Calculations on Na2GeP2Se6 in P312 with r2SCAN+rVV10 yield a formation energy per atom of -0.5 eV atom⁻¹.
Experimentally, NbC (Fm-3m) has a volume of 11.16 Å³/atom (diffraction). Calculations on rock-salt NbC with PBEsol yield a cell volume per atom of 11 Å^3/atom.
Experiment gives BN (hexagonal (layered), P63/mmc) a smallest direct gap of 6.42 eV (film, 300 K, photocurrent excitation spectroscopy). Calculations on BN in No. 187 ((0001)-plane biaxial strain: +3%) with GW (G₀W₀@PBE) yield a calculated smallest valence-to-conduction band gap at the same k-point of 5.750 eV.
With PBE, we obtain for the (11-20) facet of SnCdTe3 in No. 160 (4.4 Å thick layer) a nearest-neighbor distance averaged over all atoms of 2.861 Å, a film thickness t from the outermost nuclear positions of 2.679 Å and a shortest interatomic distance of 2.791 Å.
With HSE06, on r2SCAN's cells, we obtain for Cs5N3Se2 in No. 140 a pressure coefficient dE_g/dp of the HSE06 bandgap of -91 meV per GPa and a derivative of the HSE06 energy gap with respect to ln V of 0.65 eV.
With r2SCAN+rVV10, we obtain for Ba2OI2 in Ibam a cell volume per atom of 35 Å^3/atom.
With r2SCAN, we obtain for LiAl11P10Te2 in P1 a mass density of 2.77 g/cc, a decomposition energy ΔEd (compound minus competing phases) of 66 meV/atom and an atomization energy per atom of 4.01 eV atom⁻¹.
With DD-r2SCANH with spin-orbit coupling, we obtain for Al8SrBaTe14 in No. 1 an energy by which the lowest direct gap exceeds the band gap with the DD-r2SCANH functional of 0.00 eV.
With r2SCAN, we obtain for GaMo3C in No. 221 a cell volume per atom of 14 Å^3/atom.
With PBEsol, we obtain for Al2Ca3Si2 in No. 71 (remark: without LO-TO splitting) a highest phonon wavenumber at q = 0 (without LO–TO splitting) of 426 cm^-1.
Calculations on Cs2PoBr6 in No. 225 with r2SCANh yield a calculated bandgap of 3.4 eV.
Experimentally, ZnS (phase not stated) has a thermal conductivity of 27 W/(m K) (polycrystal, CVD, multispectral grade). Experimentally, ZnS (wurtzite, P63mc) has a thermal conductivity of 27 W/(m K) (in the basal plane). Experimentally, ZnS (zincblende, F-43m) has a thermal conductivity of 0.26 W/(cm K) (300 K). Calculations on wurtzite ZnS (wurtzite input cell) with PBEsol yield a lowest ω_opt(Γ) (< 0 if imaginary) of 69.06 cm^-1, a Tr(κL)/3 at 300 K of 41.07 W/m·K, a κ_lat ⊥ c at 300 K of 41.10 W/m·K, a κL along the c axis at 300 K of 41.01 W/m·K and a lattice thermal conductivity (κxx + κyy + κzz)/3 at 300 K with one isotope per element of 46.79 W/m·K.
Calculations on Sr2SeO6Te in No. 11 with r2SCAN yield a magnetic moment of 0.0 μ_B/atom.
Calculations on IrZr3 in No. 223 with PBE yield a magnetic moment of 0.0 μ_B/atom.
Calculations on the (110) surface of Th2AuGe3 in Imm2 with r2SCAN+rVV10 yield a specific surface energy of 1.1 J/m2.
With r2SCAN, we obtain for ZrRuAs in P-62m a mass density of 9.02 g/cc, a decomposition energy ΔEd (compound minus competing phases) of 7 meV/atom, an atomization energy per atom of 5.90 eV atom⁻¹ and a DOS at EF of 0.79 per eV per atom.